DFT results

When Er3Ru2Ge3 (space group Cmcm) is calculated with r²SCAN, the mean Bader basin volume (Er) is 16.4 Å³, the mean Bader basin volume (Ru) is 21.5 Å³ and the mean Bader basin volume (Ge) is 21.1 Å³.

When BaPbLa2Ga2O8 (space group P21) is calculated with HSE06, the calculated band gap is 5.0 eV.

When Ni7SbP2 (space group I4/mmm) is calculated with r²SCAN, the electrons per atom (filled shells, Ni 3d) is 8.9, the band centre from the Fermi level (filled shells, Ni 3d) is -2.33 eV, the electrons per atom (filled shells, Sb 5s) is 1.6, the band centre from the Fermi level (filled shells, Sb 5s) is -11.21 eV, the electrons per atom (filled shells, Sb 5p) is 3.7 and the band centre from the Fermi level (filled shells, Sb 5p) is -5.37 eV.

When In7Te10 (R32) is measured, the volume is 35.52 Å³/atom (diffraction). We ran r²SCAN+rVV10 on In7Te10 (space group R32) and found that its volume is 36 Å³/atom.

When the 119Sn Mössbauer spectrum of Zr4ZnSnC2 (space group P-6m2) is calculated with r²SCAN, the isomer shift against CaSnO3 or SnO2 (Sn) is 2.08 mm/s, the quadrupole splitting (Sn) is 2.68 mm/s, the field gradient Vzz (Sn) is -32.3 ×10²¹ V/m² and the field gradient's asymmetry (Sn) is 0.00.

We ran optB88-vdW on BaAgGa3 (space group I4mm) and found that its density of states within about 0.2 eV of the Fermi level is 0.433 states/eV per atom.

We ran r²SCAN on AuGaSe2O8 (space group C2/m) and found that its lowest optical phonon at the zone centre (negative if imaginary) is -76.91 cm⁻¹, its mean electronic relative permittivity is 3.249 and its long-wavelength refractive index (mean over directions) is 1.802.

In the lab, AlN (P63mc) shows a surface ionisation energy of 9.5 eV (air-exposed epitaxial film, unchanged after sputter and anneal, synchrotron ARUPS). We ran r²SCAN on the (11-20) facet of AlN (AlN-terminated, with AlN beneath, from the bulk band edges) and found that its surface ionization energy is 6.2 eV.

We ran r²SCAN+rVV10 on MnTeSe (space group P3m1) and found that its states at Fermi level with spin-orbit coupling is 0.35 per eV per atom.

We ran r²SCAN on the (130) facet of BaSbO2Cl (space group Cmcm) (Cl-terminated, with SbO2 beneath) and found that its outer atoms move out from slab middle (Cl) is -0.03 Å.

When CdC2O4·3H2O (space group P-1) is calculated with r²SCAN+rVV10 (remark: without LO-TO splitting), the top optical phonon is 3668 cm-1.

We ran r²SCANh on NaTiOF3 (space group Ama2) and found that its electronic permittivity is 2.57, its lowest optical vibration at Γ is -38 cm⁻¹ and its highest vibration at Γ, with the longitudinal shift is 995 cm⁻¹.